{"compound": "bismuth(0001)/indium monoselenide monolayer junction", "method": "r2SCAN+rVV10 with HSE06 band edges", "remark": "this method failed a lab check: a barrier's change between two contacts, against spectra", "electron barrier height [eV]": 0.231, "hole barrier height [eV]": 2.18}
{"compound": "silicon carbide (100) (F-43m) on a Cu2CdSnTe4(001) substrate", "method": "r2SCAN+rVV10", "work of separation [J m⁻²]": 2.39, "minimum interfacial distance [Å]": 2.08, "interfacial dipole [eV]": 1.24}
{"compound": "MgGaON", "space_group": "Pca21", "method": "r²SCAN", "remark": "signs depend on the cell's orientation", "r33 (electronic contribution) [pm/V]": 0.13, "r13 (electronic contribution) [pm/V]": 0.05, "r23 (electronic contribution) [pm/V]": 0.08, "r51 (electronic contribution) [pm/V]": 0.05, "r42 (electronic contribution) [pm/V]": 0.07}
{"compound": "Bi2O2S", "space_group": "Pnnm", "method": "HSE06 + SOC", "intrinsic Seebeck coefficient at 900 K [μV K⁻¹]": -418}
{"compound": "Mg5Ga", "space_group": "P-6m2", "method": "r²SCAN", "electronic DOS at the Fermi energy [per eV per atom]": 0.37}
{"compound": "tetragonal Pt2 Zr1", "space_group": "I4/mmm, #139", "method": "r²SCAN", "electronic DOS at the Fermi energy [per eV per atom]": 0.50}
{"compound": "tetragonal Sb3 Te1 Zn4", "space_group": "I-42m, #121", "method": "r2SCAN+rVV10", "average volume per atom [Å3/atom]": 27.4}
{"compound": "tetragonal Pd5 Sc1 Si1", "space_group": "P4/mmm, #123", "method": "r²SCAN", "E_form [eV atom⁻¹]": -0.84}
{"compound": "monoclinic Ga2 Se5", "space_group": "C2/m, #12", "method": "the study of doping limits (r2SCAN+rVV10, against HSE06's band edges)", "E_C − E_F at the n-type doping limit [eV]": 0.80, "Fermi-level limit for hole doping, measured upward from the top of the valence band [eV]": 0.32, "min(n-type doping limit below CBM, p-type doping limit above VBM) [eV]": 0.32}
{"compound": "tetragonal Li2 O15 P2 U3(001) slab", "space_group": "I41/amd, #141", "system": "outermost layer UO2, subsurface 2 O, from the bulk band edges", "method": "HSE06", "conduction band minimum below the vacuum level [eV]": 3.30}
{"compound": "hexagonal As1 Ba1", "space_group": "P-62m, #189", "system": "at 300 K", "method": "r2SCAN+rVV10", "median free path ℓ of the phonons that carry heat [nm]": 23, "median heat-carrier speed [km/s]": 1.8, "τ_median of heat-conducting phonons [ps]": 11}
{"compound": "tetragonal Hf1 Se1 Si1", "space_group": "P4/nmm, #129", "method": "linear response in PBEsol", "remark": "relaxed again to a c axis 11% shorter than its try's", "electron-phonon coupling constant": 0.16}
{"compound": "orthorhombic Al1 Au1 Er1", "space_group": "Pnma, #62", "method": "r²SCAN", "lightness (L*)": 78, "redness (a*)": 2, "CIELAB b*": 9, "C*_ab": 9}
{"compound": "monoclinic Ir1 Sb2", "space_group": "P21/c, #14", "system": "at 300 K", "method": "r²SCAN", "third- to second-order force ratio F_3/F_2 in percent at classical thermal displacements": 13, "100 × τ_4ph⁻¹/τ_total⁻¹ for heat-carrying modes": 4, "percentage of κ_lat carried by phonon coherences": 0.00}
{"compound": "hexagonal La6 Pd1 Sb2", "space_group": "P-62m, #189", "method": "r2SCAN+rVV10", "La 5d orbital occupancy per atom": 2.2, "centre of gravity of the occupied La 5d states with respect to the Fermi energy [eV]": -1.53, "La 4f orbital occupancy per atom": 0.1, "centre of gravity of the occupied La 4f states with respect to the Fermi energy [eV]": -1.33, "Pd 4d orbital occupancy per atom": 9.1, "centre of gravity of the occupied Pd 4d states with respect to the Fermi energy [eV]": -3.49}
{"compound": "orthorhombic Bi1 Na1 O6 Ti2", "space_group": "Imm2, #44", "system": "on the lattice of NaBiHf2O6", "method": "r²SCAN", "minimum optical phonon frequency ω_min at the Γ point (imaginary modes negative) [cm-1]": -36.09, "relative permittivity ε_r (electronic contribution, averaged over directions)": 5.246, "zero-frequency electronic refractive index (directional average)": 2.290, "observed": "Bi1 Na1 O6 Ti2 (alloy, R3c): refractive index = 2.321 (film, transmission fringes)"}
{"compound": "triclinic Co1 H1 O5 P1 Zn1", "space_group": "P-1, #2", "system": "at 300 K", "method": "r2SCAN+U", "median free path ℓ of the phonons that carry heat [nm]": 28, "median heat-carrier speed [km/s]": 2.7, "τ_median of heat-conducting phonons [ps]": 8.3}
{"compound": "cubic In1 Mg1 Rh2", "space_group": "Fm-3m, #225", "method": "PBEsol", "density of states within about 0.4 eV of the Fermi energy [states/eV per atom]": 0.359}
{"compound": "CuInTeS", "space_group": "I212121", "method": "HSE06 + SOC", "a-axis Seebeck coefficient α_a (undoped, T = 600 K) [μV K⁻¹]": -281, "a-axis Seebeck coefficient α_a (undoped, T = 900 K) [μV K⁻¹]": -209, "undoped b-axis Seebeck coefficient at 600 K [μV K⁻¹]": -341, "undoped b-axis Seebeck coefficient at 900 K [μV K⁻¹]": -228, "Seebeck coefficient along c at zero doping and T = 600 K [μV K⁻¹]": -431, "Seebeck coefficient along c at zero doping and T = 900 K [μV K⁻¹]": -298}
{"compound": "triclinic Au1 Cu3 F8", "space_group": "P-1, #2", "method": "r2SCAN+U", "average Bader volume of Cu [Å^3]": 9.7, "average Bader volume of Au [Å^3]": 19.6, "average Bader volume of F [Å^3]": 13.7}
{"compound": "Ni5 Pt4", "system": "(100) surface slab, about 8 Å thick ({110} on the underlying cubic axes)", "method": "PBEsol+DMFT", "maximum PM-phase persistent d-shell moment [μ_B]": 0.720, "max. instantaneous d moment [μ_B]": 1.059}
{"compound": "LiNb6Cl19", "space_group": "Pmma", "system": "Nb vacancy, site 4j at 0.19 0.5 0.28", "method": "r2SCAN+rVV10 with HSE06 band edges", "remark": "further charges may be stable", "emission FWHM at 300 K for hole capture in charge state -1 [eV]": 0.21}
{"compound": "KNa11", "space_group": "P6/mmm", "method": "r²SCAN", "bare Drude plasma energy [eV]": 5.09, "minimum unscreened ħω_p over polarizations [eV]": 4.90, "lowest bulk plasmon energy [eV]": 5.62, "plasmonic figure of merit −ε′/ε″ at 633 nm": 16, "opaque-surface solar absorptance α_sol [%]": 4, "luminous transmittance of a 10 nm thick film [%]": 84}
{"compound": "KBaNbS4", "space_group": "Pnma", "method": "r2SCAN+rVV10", "first-order pressure coefficient of the electronic gap [meV/GPa]": -33.7, "computed band gap volume deformation potential [eV]": 0.95, "computed change in the smallest direct energy gap per unit volumetric strain [eV]": 0.95, "bulk modulus −V(∂P/∂V) [GPa]": 28.3}
{"compound": "monoclinic C2 N1 Nb8", "space_group": "C2/m, #12", "method": "r²SCAN", "ħω_p [eV]": 3.47, "root-mean-square Fermi velocity [×10⁵ m/s]": 3.70, "interconnect figure of merit ρλ [×10⁻¹⁶ Ω m²]": 15.9, "minimum plasma frequency [eV]": 3.34, "largest principal plasma frequency [eV]": 3.64, "electrical resistivity times electron mean free path (ρ·λ) for transport along the best axis [×10⁻¹⁶ Ω m²]": 14.6}
{"compound": "cadmium tin arsenide (101)/silver aluminum telluride (101) heterointerface, lattice match 2", "method": "HSE06", "remark": "this method missed its lab check", "valence band step from the substrate to the film [eV]": 0.60, "conduction band step from the substrate to the film [eV]": -1.17}
{"compound": "triclinic Ca1 Hf1 O7 Ti2", "space_group": "P-1, #2", "system": "Li_Ca, site 2i at 0.0 0.25 0.01, in the growth that favours it most", "method": "r2SCAN with HSE06 band edges", "ΔE_f(q = +2) with the Fermi energy at the VBM [eV]": -0.32, "ΔE_f(q = +1) with the Fermi energy at the VBM [eV]": 0.75, "ΔE_f(q = -1) with the Fermi energy at the VBM [eV]": 3.00}
{"compound": "tetragonal As4 Ni1 Zr2", "space_group": "P-4m2, #115", "method": "PBEsol", "minimum optical phonon frequency ω_min at the Γ point (imaginary modes negative) [cm-1]": 91.78}
{"compound": "monoclinic At6 K1 Rb5", "space_group": "C2/m, #12", "method": "r2SCAN+rVV10", "distance to the convex hull [meV atom⁻¹]": 2, "theoretical density [g/cc]": 4.67, "formation energy with SOC [eV atom⁻¹]": -1.396}
{"compound": "Al2(SO4)(OH)3Cl·6H2O", "space_group": "C2/c", "method": "r2SCAN+rVV10", "hole effective mass at 8° from the normal to the bc plane [m0]": 7.1}
{"compound": "monoclinic I8 K1 Pb2 Y1", "space_group": "P2/m, #10", "method": "r2SCAN+rVV10", "average Bader volume of K [Å^3]": 21.6, "average Bader volume of Pb [Å^3]": 27.4, "average Bader volume of Y [Å^3]": 16.1, "average Bader volume of I [Å^3]": 53.0}
{"compound": "Mg2IrSn", "space_group": "P63/mmc", "system": "(10-11) surface", "method": "r²SCAN", "workfunction [eV]": 3.52}